Simulation summary

PET-OMat-S (machine-learned potential) predicts that tetragonal BaIrRhP₂ [No. 119] has an E_f of -0.9 eV/atom. In experiments on Ce2S3 (cubic, I-43d), the formation enthalpy is -284 kcal/mol, or -2.463 eV/atom (298 K). DFT-r2SCAN gives α-Ce₂S₃ an E_f of -2.4 eV/atom. DFT-r2SCAN predicts that tetragonal Mo₂Rh₉Cu [No. 123] has an EFG V_zz (Mo) of 0.94 ×10²¹ V/m², a (V_xx − V_yy)/V_zz at the Mo site of 0.00, an unsigned quadrupole coupling constant (QCC) of Mo of 0.498 MHz, a maximum molybdenum nuclear quadrupole resonance (NQR) frequency of 0.149 MHz, an EFG V_zz (Cu) of 1.18 ×10²¹ V/m² and a (V_xx − V_yy)/V_zz at the Cu site of 0.00. r2SCAN+U gives orthorhombic Bi₂CoSbO₈ [No. 65] a mean atoms-in-molecules (AIM) basin volume for Bi of 13.9 Å^3, a mean atoms-in-molecules (AIM) basin volume for Co of 9.8 Å^3, a mean atoms-in-molecules (AIM) basin volume for Sb of 9.4 Å^3 and a mean atoms-in-molecules (AIM) basin volume for O of 13.4 Å^3. In experiments on unstrained FeAl (Pm-3m), the volume is 12.32 Å³/atom (diffraction). DFT-r2SCAN predicts that B2 FeAl ((111) in-plane biaxial strain of +0.8%) (remark: doubtful: the cell's symmetry or starting geometry may have kept it from a lower structure) has a volume per atom of 12 Å³/atom. r2SCAN+rVV10 predicts that tetragonal RaCrAsO [No. 129] has a saturation magnetic polarisation J_s of 0.43 T and a spin polarization at the Fermi level of -14 %. DFT-r2SCAN gives orthorhombic Li₃AuS₂ [No. 72] an E_f of -1.2 eV/atom. HSE06 with spin–orbit coupling gives holes in monoclinic Y₂Ag₂TeSe₃ [No. 8] a S (300 K, doping 1e+18 cm⁻³) of 381 μV K⁻¹, a S (300 K, doping 1e+19 cm⁻³) of 194 μV K⁻¹ and a S (300 K, doping 1e+20 cm⁻³) of 63 μV K⁻¹. r2SCAN+U+rVV10 predicts that triclinic KTlFe₂Br₈ [No. 2] has an energy above the convex hull of 39 meV atom⁻¹, a theoretical density of 3.93 g/cm3 and a spin-orbit-corrected formation energy per atom of -0.898 eV/atom. As measured, Zn3InGaO6 (R-3m) has an electron mass of 0.2 m_e (Seebeck coefficient against carrier density). DFT-r2SCAN gives Zn3InGaO6 [Cm] a m_e* of 0.23 m₀. DFT-r2SCAN predicts that the (110) surface of Fe2TiSi [Fm-3m] (no spin) has a work function Φ of 4.4 eV. DFT-PBEsol gives Rh2O3(II)-type Fe₂O₃ (under biaxial strain of -2.25% in the (100) plane, other dimensions fixed) (remark: doubtful) an E(ε) − E(0) of 20.46 meV atom⁻¹ and an average in-plane stress (σ_xx + σ_yy)/2 (tensile > 0) of -18.31 GPa. r2SCAN+rVV10 predicts that In2SnF4 [I4/mmm] has an E_f of -2.1 eV/atom. DFT-r2SCAN gives monoclinic LaAu₂(SO₄)₄ [No. 12] (T/K = 600) a median phonon MFP for thermal transport of 7.7 nm, a median group velocity of heat-carrying phonons of 2.2 km s⁻¹ and a median relaxation time τ of the heat carriers of 3.5 ps. DFT (LDA) predicts that Ga2TeS [P63mc] (remark: doubtful: it includes the strain energy of another functional's geometry) has an E_f of -0.4 eV/atom. r2SCAN+rVV10 with HSE06 band edges gives V on Zr's site in Cu2ZrTe3 [C2/m] (remark: further charges may be stable) an unpaired electron count at charge 0 of 1 and an unpaired electron count at charge -1 of 2. DFT-r2SCAN gives monoclinic Sc₃Zn₄Sn₂ [No. 12] a volume-specific absorption cross-section σ_abs/V of a small sphere in H₂O (400–700 nm) of 14 μm²/μm³ and a volume-specific absorption cross-section σ_abs/V of a small sphere in H₂O (700–1350 nm) of 6.2 μm²/μm³. DFT-r2SCAN gives hexagonal BaRh₆Ge₃Si [No. 187] a Drude plasma frequency of 2.95 eV, a r.m.s. Fermi speed of 3.63 ×10⁵ m/s, a product of electrical resistivity ρ and carrier mean free path λ of 23.0 ×10⁻¹⁶ Ω m², a plasma frequency along the direction where it is lowest of 2.83 eV, a highest plasma frequency ω_p in any direction of 3.19 eV and a ρλ product along the best axis of 21.7 ×10⁻¹⁶ Ω m². DFT-HSE06 gives a (112̄0) slab of hexagonal LiCaSn [No. 187] (t_film = 7.3 Å) a work function Φ of 3.5 eV. r2SCAN+rVV10 with HSE06 band edges predicts that RbLuS₂(101̄4) on top of tetragonal BaTiO₃(210) has a VBO (film − the substrate) of 1.09 eV and a CBO (film − the substrate) of 1.04 eV. DFT-r2SCAN gives tetragonal CrNi₁₂Pt₃ [No. 123] a Cr-site μ_spin magnitude (incl. SOC) of 2.79 Bohr magnetons, a Pt-site μ_spin magnitude (incl. SOC) of 0.35 Bohr magnetons and a total spin moment (SOC included) of 9.22 μB per formula unit. DFT-r2SCAN gives tetragonal Ca₂IrAu₃Ga₄ [No. 115] an energy width ΔE of the hyperbolic window of 0.00 eV and an average interband contribution to Im(ε) in the 800–2500 nm range of 44. DFT-r2SCAN predicts that a (1 0 0) slab of orthorhombic Sb₆O₇(SO₄)₂ [No. 37] (outermost layer O, subsurface O, S, SbO, O, O, O, Sb, Sb and O) has a calculated surface band gap of 3.17 eV. DFT-r2SCAN predicts that orthorhombic La₄AcN₅ [No. 71] has an Ac 5f electron count per atom (filled states) of 0.4, a DOS-weighted average of E − E_VBM over occupied Ac 5f states of -2.45 eV, a N 2p electron count per atom (filled states) of 4.0 and a DOS-weighted average of E − E_VBM over occupied N 2p states of -1.47 eV.